Simulation summary

According to r2SCAN+rVV10, sodium manganese fluoride (NaMnF4) (P21/c, monoclinic) has a mass density of 3.56 g/cm3 and a cohesive energy of 4.33 eV atom⁻¹. According to DFT (PBE), silver copper germanide (AgCuGe2) (P-3m1, trigonal) has a N(E) within ~0.2 eV of E_F of 0.354 states/eV per atom and an average Fermi velocity of 9.171 10⁵ m/s. According to the RPA on formation and cohesion (on PBEsol's orbitals), IrAl3 intermetallic (P63/mmc, hexagonal) has a formation energy E_f at the RPA level of -0.69 eV atom⁻¹. In the lab, NbV (alloy, Im-3m) shows a shear modulus of 39.7 GPa (Hill average of constants from in-situ neutron diffraction), a Young's modulus of 109.7 GPa (Hill average of constants from in-situ neutron diffraction) and a Poisson's ratio of 0.381 (Hill average of constants from in-situ neutron diffraction). At the DFT (PBEsol) level, NbV intermetallic (Pm-3m, cubic) shows a N(E) within ~0.4 eV of E_F of 1.544 states/eV per atom, an isotropic shear modulus μ (Hill approximation) of 19.39 GPa, an E_VRH of 56.22 GPa, a maximum phonon frequency at Γ (simulation cell) of 246.8 cm-1, an enthalpy of mixing ΔH_mix with respect to pure Im-3m vanadium and Im-3m niobium of 57.93 meV per atom and a VRH Poisson's ratio of 0.450. According to r2SCAN+rVV10, the (0001) surface of CdI2-type MgI2 (P-3m1) has a VBM depth below vacuum of 6.72 eV. According to DFT (r2SCAN), rubidium vanadium oxide (Rb2V4O11) (P2, monoclinic) has a net magnetization of 0.00 Bohr magnetons per atom. At the DFT (r2SCAN) level, barium beryllium hafnium oxide (Ba2Be2HfO6) (R-3m, rhombohedral) shows a mass density of 6.41 g/cm3, an energy relative to competing phases of 29 meV per atom and a cohesive energy of 6.42 eV atom⁻¹. According to hybrid DFT (HSE06), zinc nitride fluoride (Pna21, orthorhombic) has a theoretical direct band gap of 2.52 eV. Measurements on Sn (I4/mmm) find a volume of 29.51 Å³/atom (diffraction). According to DFT (PBE), bct tin (I4/mmm, tetragonal) has a volume per atom of 27.8 Å³/atom. At the DFT (r2SCAN) level, rubidium chromium oxide (RbCr3O8) (C2/m, monoclinic) shows a theoretical direct band gap of 1.62 eV. According to r2SCAN+rVV10, gallium aluminum antimonide (GaAlSb2) (I-42d, tetragonal) has a net magnetization of 0.00 Bohr magnetons per atom. At the DFT (r2SCAN) level, Ga3Al5 intermetallic (Cmmm, orthorhombic) shows a mass density of 4.37 g/cm3, an energy relative to competing phases of 75 meV per atom, a cohesive energy of 3.23 eV atom⁻¹ and a N(E_F) of 0.37 per eV per atom.